{"compound": "Y₃Sn₂Si₂", "space_group": "C2/m", "method": "r²SCAN", "states at Fermi level with spin-orbit coupling [per eV per atom]": 0.44}
{"compound": "Rb₂NaCrI₆", "space_group": "P3̄m1", "method": "GGA-PBEsol", "volume [Å³/atom]": 41.0}
{"compound": "CsRb₂HTe", "space_group": "P4/mmm", "method": "r2SCAN+rVV10 shifted to the HSE06 gap", "refractive index at long wavelengths": 1.97, "electronic permittivity": 3.88, "refractive index at 589 nm": 2.09, "birefringence at long wavelengths": 0.018, "birefringence at 589 nm": 0.027, "Abbe number": 10}
{"compound": "Au₂Pb", "space_group": "Fd3̄m", "system": "(001) plane strained biaxially by -1.5%", "method": "HSE", "calculated band gap [eV]": 0.00, "experiment": "unstrained Au2Pb (Fd-3m): band gap 0 eV (a metal, no gap)"}
{"compound": "BaMgZnGa₂", "space_group": "I4̄m2", "method": "HSE", "lowest optical phonon at the zone centre (negative if imaginary) [cm⁻¹]": 85.83}
{"compound": "Na₂Cr₂TaSe₆", "space_group": "C2/m", "method": "r²SCAN", "electrons per atom (filled shells, Cr 3d)": 4.7, "band centre from the valence band top (filled shells, Cr 3d) [eV]": -2.88, "electrons per atom (filled shells, Ta 5d)": 3.6, "electrons per atom (filled shells, Se 4p)": 4.7, "band centre from the valence band top (filled shells, Se 4p) [eV]": -3.58}
{"compound": "Li₃AgAu₂Ga₆O₁₂(21̄1̄2) surface", "space_group": "P3̄1m", "method": "r²SCAN", "surface energy [J/m2]": 0.87}
{"compound": "åkermanite (Ca₂MgSi₂O₇)", "method": "GGA-PBEsol", "lattice constant a [Å]": 7.824, "lattice constant c [Å]": 4.982, "density [g/cm³]": 2.969, "mean distance to the nearest neighbour [Å]": 1.779, "experiment": "a = 7.843, c = 5.01 Å (melilite, 298 K, X-ray diffraction), density 2.94 g/cm³ (åkermanite)"}
{"compound": "Au5Si2Bi2", "space_group": "P-1", "method": "r²SCAN", "plasma frequency [eV]": 4.53, "rms Fermi velocity [×10⁵ m/s]": 7.57, "resistivity times mean free path [×10⁻¹⁶ Ω m²]": 19.3, "lowest plasma frequency [eV]": 3.63, "highest plasma frequency [eV]": 5.10, "resistivity times mean free path along best axis [×10⁻¹⁶ Ω m²]": 16.1}
{"compound": "CuNi₂S₄", "space_group": "Cmmm", "method": "r²SCAN", "mean Bader charge (Cu) [e]": 0.61, "mean Bader charge (Ni) [e]": 0.75, "mean Bader charge (S) [e]": -0.53}
{"compound": "AgGaSiSe₄", "space_group": "I4̄", "system": "T = 300 K", "method": "r2SCAN+rVV10", "lattice thermal conductivity within one 100 nm grain (a) [W/(m K)]": 1.2, "lattice thermal conductivity within one 100 nm grain (b) [W/(m K)]": 1.2, "lattice thermal conductivity within one 100 nm grain (c) [W/(m K)]": 1.4}
{"compound": "Sr₂MnAlO₆", "space_group": "Fm3̄m", "method": "r2SCAN+U", "net magnetic moment [μB/atom]": 0.40}
{"compound": "C₁₂H₈MnN₆O₅", "space_group": "P1̄", "method": "HSE", "calculated band gap [eV]": 3.18}
{"compound": "Ta₃VPd₄", "space_group": "I4mm", "method": "r²SCAN", "density [g/cm³]": 13.33, "mean distance to the nearest neighbour [Å]": 2.662, "lattice constant a [Å]": 4.590, "lattice constant c [Å]": 12.05, "mean distance from Ta to its 14 nearest neighbours [Å]": 2.937, "mean distance from V to its 14 nearest neighbours [Å]": 2.927}
{"compound": "θ-Al₂O₃", "space_group": "C2/m", "system": "Al-site vacancy complexed with N at the O position (V_Al–N_O)", "method": "HSE", "remark": "N_O–v_Al can rearrange into a lower defect", "transition level above valence band (+1/0) [eV]": 2.45, "transition level below conduction band (+1/0) [eV]": 4.12, "transition level above valence band (0/-2) [eV]": 2.66, "transition level below conduction band (0/-2) [eV]": 3.91}
{"compound": "ReAlSi", "space_group": "I4mm", "method": "TASK", "calculated band gap [eV]": 0.63}
{"compound": "LiBC", "space_group": "P6₃/mmc", "method": "r²SCAN", "formation energy [eV/atom]": -0.44}
{"compound": "Ce3PuO8", "space_group": "R-3m", "method": "r²SCAN", "hole mass (in the ab plane) [m_e]": 14}
{"compound": "LaPd₂In", "space_group": "P6₃/mmc", "method": "r²SCAN", "density [g/cm³]": 8.76, "energy above competing phases [meV/atom]": -9, "cohesive energy [eV/atom]": 4.48, "states at Fermi level [per eV per atom]": 0.49}
{"compound": "ZnInPO", "space_group": "Pmc2₁", "system": "-2.25% axial strain along [100] at fixed cross-section", "method": "HSE", "remark": "doubtful", "calculated smallest direct gap [eV]": 0.414}
{"compound": "Ba₃Sc₄O₉", "space_group": "R3̄", "system": "(112̄0) plane strained biaxially by +3%", "method": "r²SCAN", "calculated band gap [eV]": 3.86}
{"compound": "SrCuTe₂", "space_group": "Cmcm", "method": "N12", "density of states within about 0.2 eV of the Fermi level [states/eV per atom]": 0.162}
{"compound": "Ba₂CaTe₃", "space_group": "Fddd", "method": "r2SCAN+rVV10", "calculated band gap [eV]": 1.83}
{"compound": "Pd₄Ag₃Au", "space_group": "I4/mmm", "method": "r²SCAN", "formation energy [eV/atom]": -0.08}
{"compound": "ZnTaO₃(102) surface", "space_group": "P1̄", "system": "outermost layer O, subsurface O and Zn, from the bulk band edges", "method": "r²SCAN", "surface ionization energy [eV]": 5.83}
{"compound": "LaNi₄Sn", "space_group": "Cmmm", "system": "119Sn Mössbauer spectroscopy", "method": "r²SCAN", "isomer shift against CaSnO3 or SnO2 (Sn) [mm/s]": 1.56, "quadrupole splitting (Sn) [mm/s]": 0.46, "field gradient Vzz (Sn) [×10²¹ V/m²]": -5.00, "field gradient's asymmetry (Sn)": 0.86}
{"compound": "C₈H₉NOS", "space_group": "P1̄", "system": "at 4.5 gigapascals", "method": "MACE-MPA-0+D3(BJ) (machine-learned potential)", "volume [Å³/atom]": 8.8, "experiment": "C8H9NOS (P-1) at ambient pressure: volume 10.35 Å³/atom (223 K, diffraction)"}
{"compound": "ZrCu2Zn", "space_group": "Fm-3m", "system": "neutral Cu vacancy, 32-atom cell, from the pure elements", "method": "r²SCAN", "formation energy [eV]": 0.86}
{"compound": "KMnPuS₃", "space_group": "Cmcm", "method": "r2SCAN+rVV10", "sizes of spin moments (with spin-orbit coupling, Mn) [μB]": 3.95, "sizes of spin moments (with spin-orbit coupling, Pu) [μB]": 4.53}
{"compound": "Cs₂SnBr₄I₂", "space_group": "I4/mmm", "method": "r²SCAN", "remark": "doubtful", "static dielectric constant": 6.8}
{"compound": "FeSb₂", "space_group": "I4/mcm", "method": "HSEsol", "remark": "without LO-TO splitting", "highest zone-center phonon frequency [cm-1]": 171, "experiment": "FeSb2 (orthorhombic Pnnm): highest zone-centre phonon 269 cm⁻¹ (single crystal, 295 K, polarized infrared reflectance)"}
{"compound": "LaMgZnIn₂", "space_group": "I4̄m2", "method": "r²SCAN", "interband ε2 (3 eV)": 14, "interband ε2 (5 eV)": 5.5}